When calcium palladium oxide (Ca2Pd3O5) [Cccm, no. 66] is calculated with DFT (r2SCAN), the mass density is 6.65 g/cm³, the formation energy with respect to competing phases is 54 meV atom⁻¹ and the atomisation energy per atom is 4.74 eV/atom.
When sodium nickel oxide (Na2Ni5O10) [P-1, no. 2] is calculated with r²SCAN+U, the separation of the two highest valence bands in the VBM spin channel is 0.11 eV.
We ran DFT (r2SCAN) on yttrium rhodium selenide (Y5RhSe4) [I4/mmm, no. 139] and found that its plasma frequency is 3.36 eV, its square root of the mean-square Fermi velocity is 5.10 ×10⁵ m/s, its bulk resistivity × electron mean free path is 24.2 ×10⁻¹⁶ Ω m², its minimum plasma frequency is 1.53 eV, its Drude plasma energy (maximum over directions) is 3.97 eV and its resistivity scaling figure of merit ρλ for the best axis is 18.1 ×10⁻¹⁶ Ω m².
When NbIr intermetallic [Pmma, no. 51] is calculated with DFT-PBEsol, the volume is 15.5 Å³/atom. Experiment gives NbIr (P4/mmm) a volume of 15.65 Å³/atom (diffraction).
When MoSi2-type Hf2Cu [I4/mmm, no. 139] is calculated with DFT (r2SCAN), the spectral reflectance R(λ) at 450 nm is 53 %, the spectral reflectance R(λ) at 550 nm is 51 %, the spectral reflectance R(λ) at 633 nm is 50 % and the spectral reflectance R(λ) at 650 nm is 52 %.
We ran DFT (r2SCAN) on strontium dialuminate (SrAl4O7) [Pmn21, no. 31] and found that its effective mass of electrons is 0.44 mₑ.
When Mn10FeOs [P1] is calculated with SevenNet-l3i5 (machine-learned potential), the formation energy from the elements is -0.03 eV/atom.
We ran DFT (r2SCAN) on Hf5TiRh4 intermetallic [P4/mmm, no. 123] and found that its shortest Hf–Rh distance is 2.79 Å and its shortest Hf–Ti distance is 2.93 Å.
When Zr3NiIrPdAl3 [P-6] is calculated with DFT (r2SCAN), the number of electrons in occupied 4d states per Zr atom is 3.0, the EF-referenced center of mass of the occupied Zr 4d partial DOS is -2.55 eV, the number of electrons in occupied 3d states per Ni atom is 8.9, the EF-referenced center of mass of the occupied Ni 3d partial DOS is -2.25 eV, the number of electrons in occupied 5d states per Ir atom is 7.9 and the EF-referenced center of mass of the occupied Ir 5d partial DOS is -3.43 eV.
We ran hybrid DFT (HSE06) on DyMoB4 [Pbam] (remark: 4f levels left out) and found that its theoretical min. direct gap is 0.60 eV.
When As5 B6 Sb1 [Cm, no. 8] is calculated with CAM-B3LYP, the theoretical direct gap Eg,dir is 4.756 eV.
When orthorhombic As2O5(101) with a cubic ThN(111) overlayer is calculated with r²SCAN+rVV10 with HSE06 band edges (remark: this method failed a lab check: a barrier's change between two metals on one substrate), the electron barrier height is -0.14 eV and the hole barrier height is 3.93 eV.
When CdI2-type silicon(IV) sulfide (ε = +2.25% along [11-20], all other strain components zero) is calculated with rev-vdW-DF2, the minimum optical phonon frequency ω_min at the Γ point (imaginary modes negative) is 223.4 cm^-1.
We ran DFT (LDA) on zinc hafnium fluoride (ZnHfF6) [P-31c, no. 163] (remark: without LO-TO splitting) and found that its highest Γ-point phonon frequency is 653 cm^-1.
We ran DFT (r2SCAN) on LaIr2GaSn intermetallic [P4/nmm, no. 129] and found that its number of electrons in occupied 4s states per Ga atom is 1.1, its EF-referenced center of mass of the occupied Ga 4s partial DOS is -6.82 eV, its number of electrons in occupied 4p states per Ga atom is 2.0, its EF-referenced center of mass of the occupied Ga 4p partial DOS is -3.42 eV, its number of electrons in occupied 5s states per Sn atom is 1.3 and its EF-referenced center of mass of the occupied Sn 5s partial DOS is -8.29 eV.
We ran DFT (r2SCAN) on MnRh5Ir2 intermetallic [I4/mmm, no. 139] and found that its Mn atomic magnetic moment μ(Mn) is 3.75 Bohr magnetons and its Ir atomic magnetic moment μ(Ir) is -0.19 Bohr magnetons.
We ran DFT (r2SCAN) on the (311) surface of VSi2 [F222] and found that its surface energy is 2.12 J m-2.
When KHgMnCl5 [C2/c] is calculated with r²SCAN+U+rVV10 shifted to the HSE06 gap, the refractive index n at 589 nm for polarisation normal to (100) is 1.82, the index of refraction for b-polarized light (589 nm) is 1.85 and the refractive index along the c axis at 589 nm is 1.90.
When B2 Ge1 Hf1 O6 [R-3, no. 148] is calculated with DFT (r2SCAN), the electron density-of-states effective mass is 2.7 mₑ, the conduction-band effective DOS at room temperature is 1.1e+20 cm⁻³, the gap to the next-higher conduction band is 0.36 eV, the valence-band hole effective mass is 1.7 mₑ, the hole density-of-states effective mass is 5.5 mₑ and the effective density of states in the valence band at room temperature is 3.2e+20 cm⁻³.
When yttrium titanium tantalum oxide (YTi2TaO8) [I-4m2, no. 119] is calculated with DFT (r2SCAN) (remark: without LO-TO splitting), the highest Γ-point phonon frequency is 903 cm^-1.
We ran r²SCAN+rVV10 with HSE06 band edges on monoclinic YTaO4(001) with an orthorhombic Bi2TeO6(010) overlayer and found that its band offset VBM(Bi2TeO6) − VBM(YTaO4) is 0.36 eV and its band offset CBM(Bi2TeO6) − CBM(YTaO4) is -2.31 eV.
When As1 K2 Se3 [C2/m, no. 12] is calculated with r²SCAN+rVV10, the magnetic moment is 0.00 Bohr magnetons per atom.
We ran DFT (r2SCAN) on B1 Si6 V10 [P-31m, no. 162] and found that its imaginary part of the interband dielectric function at 0.5 eV is 82, its imaginary part of the interband dielectric function at 0.75 eV is 58, its imaginary part of the interband dielectric function at 1 eV is 36, its imaginary part of the interband dielectric function at 1.25 eV is 34, its imaginary part of the interband dielectric function at 1.5 eV is 29 and its imaginary part of the interband dielectric function at 2 eV is 21.
We ran DFT (r2SCAN) on the (110) surface of CaPd4Ag [F-43m] (ending in half a plane of Pd over CaPd2Ag) and found that its surface energy is 1.34 J m-2.